Calculated properties

| Formula | Space group | measured | Method | Result |
|---|---|---|---|---|
| Pd4AuTe8 | R-3m | - | r2SCAN+rVV10 | intraband plasma frequency 3.63 eV; √⟨v_F²⟩ 5.32 ×10⁵ m/s; resistivity–mean free path product (ρλ) 21.0 ×10⁻¹⁶ Ω m²; smallest principal plasma frequency 3.63 eV; largest principal plasma frequency 3.65 eV; ρλ along the most favorable axis 20.6 ×10⁻¹⁶ Ω m² |
| ZrAgZn | P-6m2 | - | DFT-r2SCAN | intraband plasma frequency 4.56 eV; √⟨v_F²⟩ 4.84 ×10⁵ m/s; resistivity–mean free path product (ρλ) 12.5 ×10⁻¹⁶ Ω m²; smallest principal plasma frequency 2.78 eV; largest principal plasma frequency 6.84 eV; ρλ along the most favorable axis 6.00 ×10⁻¹⁶ Ω m² |
| Mo | - | plasma energy = 7.2 eV (295 K, Drude fit); Mo (Im-3m): product of resistivity and mean free path = 7.7 10⁻¹⁶ Ω m² (film, 295 K, by Fuchs' model, Fuchs-Sondheimer fit of resistivity against thickness) | DFT-r2SCAN | intraband plasma frequency 8.65 eV; √⟨v_F²⟩ 9.04 ×10⁵ m/s; resistivity–mean free path product (ρλ) 6.22 ×10⁻¹⁶ Ω m² |
| Hf8C2O | C2/m | - | DFT-r2SCAN | intraband plasma frequency 2.21 eV; √⟨v_F²⟩ 2.96 ×10⁵ m/s; resistivity–mean free path product (ρλ) 33.5 ×10⁻¹⁶ Ω m²; smallest principal plasma frequency 1.83 eV; largest principal plasma frequency 2.68 eV; ρλ along the most favorable axis 27.3 ×10⁻¹⁶ Ω m² |